Laboratory data

Task: give the experimental result for MgY (Pm-3m, Z = 1, experiment quoted from Pearson's Handbook).
Answer: cell volume 54.7 Å³, or 27.35 Å³ per atom

Task: give the experimental result for TlInS2 (P63/mmc, Z = 2, diffraction).
Answer: cell volume 189 Å³, or 23.63 Å³ per atom

Q: What cell volume has been measured for ScH3C3O6 (R-3c, hexagonal axes, Z = 6, 293 K, diffraction)?
A: 895.1 Å³, or 11.48 Å³ per atom.

Task: give the experimental result for AlB2 (P6/mmm, 3 atoms per cell).
Answer: cell volume 25.44 Å³, or 8.48 Å³ per atom

Task: give the experimental result for NbAu2 (P6/mmm, Z = 1, diffraction).
Answer: cell volume 50.68 Å³, or 16.89 Å³ per atom

Task: give the experimental result for DyVO4 (zircon, I41/amd, Z = 4).
Answer: cell volume 322.1 Å³, or 13.42 Å³ per atom

Task: give the experimental result for CaMg2As2 (CaAl2Si2 type, trigonal, P-3m1, Z = 1, literature diffraction).
Answer: cell volume 116.3 Å³, or 23.26 Å³ per atom

Task: give the experimental result for Ba2TiSi2O8 (P4bm, Z = 2, diffraction).
Answer: cell volume 378.2 Å³, or 14.55 Å³ per atom

Task: give the experimental result for CN3SO2F3 (P21/c, Z = 4, 150 K, diffraction).
Answer: cell volume 580 Å³, or 14.50 Å³ per atom

Q: What cell volume has been measured for GdH2 (Fm-3m, Z = 4)?
A: 149.1 Å³, or 12.43 Å³ per atom.

Q: What cell volume has been measured for Ni2B (I4/mcm, 12 atoms per cell)?
A: 105.8 Å³, or 8.82 Å³ per atom.

Q: What cell volume has been measured for Ba4In6O13 (Iba2, Z = 4, diffraction)?
A: 1427 Å³, or 15.51 Å³ per atom.

Task: give the experimental result for GdRh3 (CeNi3 type, P63/mmc, Z = 6, high-temperature form).
Answer: cell volume 413 Å³, or 17.21 Å³ per atom

Task: give the experimental result for Na4MoS3O14 (P212121, 88 atoms per cell, 120 K, diffraction).
Answer: cell volume 1189 Å³, or 13.51 Å³ per atom

Task: give the experimental result for H3C2N (P21/c, Z = 4, 201 K, diffraction).
Answer: cell volume 265.3 Å³, or 11.06 Å³ per atom

Q: What cell volume has been measured for InSb (F-43m, Z = 4)?
A: 271.3 Å³, or 33.92 Å³ per atom.

Q: What cell volume has been measured for TaS2 (P63/mmc, Z = 2, powder XRD)?
A: 115.4 Å³, or 19.23 Å³ per atom.

Q: What cell volume has been measured for NdCoO3 (Pm-3m, 5 atoms per cell, diffraction)?
A: 53.58 Å³, or 10.72 Å³ per atom.

Q: What cell volume has been measured for Mn2Th (MgZn2 type (C14), P63/mmc, 12 atoms per cell)?
A: 231.9 Å³, or 19.33 Å³ per atom.

Task: give the experimental result for TlPd3 (I4/mmm, 16 atoms per cell, X-ray and neutron powder diffraction).
Answer: cell volume 258.1 Å³, or 16.13 Å³ per atom

Task: give the experimental result for CaV3O7 (Pnma, 44 atoms per cell, 175 K, diffraction).
Answer: cell volume 571.7 Å³, or 12.99 Å³ per atom

Task: give the experimental result for TbTe (NaCl type, Fm-3m, 8 atoms per cell).
Answer: cell volume 227.2 Å³, or 28.40 Å³ per atom

Q: What cell volume has been measured for Cs2UO4 (K2MgF4 type, I4/mmm, Z = 2)?
A: 283.7 Å³, or 20.27 Å³ per atom.

Q: What cell volume has been measured for GeAs2Te4 (trigonal, R-3m, hexagonal axes, 21 atoms per cell)?
A: 583 Å³, or 27.76 Å³ per atom.

Task: give the experimental result for Na2Te (Fm-3m, 12 atoms per cell, diffraction).
Answer: cell volume 394 Å³, or 32.83 Å³ per atom

Q: What cell volume has been measured for Cu (Fm-3m, 4 atoms per cell)?
A: 46.97 Å³, or 11.74 Å³ per atom.

Task: give the experimental result for BiTe (P-3m1, 12 atoms per cell, diffraction).
Answer: cell volume 406.6 Å³, or 33.89 Å³ per atom

Q: What cell volume has been measured for OsSe2 (C2 (pyrite type), Pa-3, Z = 4, diffraction)?
A: 209.6 Å³, or 17.47 Å³ per atom.

Q: What cell volume has been measured for Li5NpO6 (Li5ReO6 type, P3112, 36 atoms per cell)?
A: 343.4 Å³, or 9.54 Å³ per atom.

Q: What cell volume has been measured for ScSb (Fm-3m, 8 atoms per cell, diffraction)?
A: 200.4 Å³, or 25.05 Å³ per atom.

Task: give the experimental result for FeSn2 (I4/mcm, 12 atoms per cell, 295 K, diffraction).
Answer: cell volume 227.1 Å³, or 18.92 Å³ per atom

Task: give the experimental result for ErCdCu4 (F-43m, 24 atoms per cell, diffraction).
Answer: cell volume 369.7 Å³, or 15.40 Å³ per atom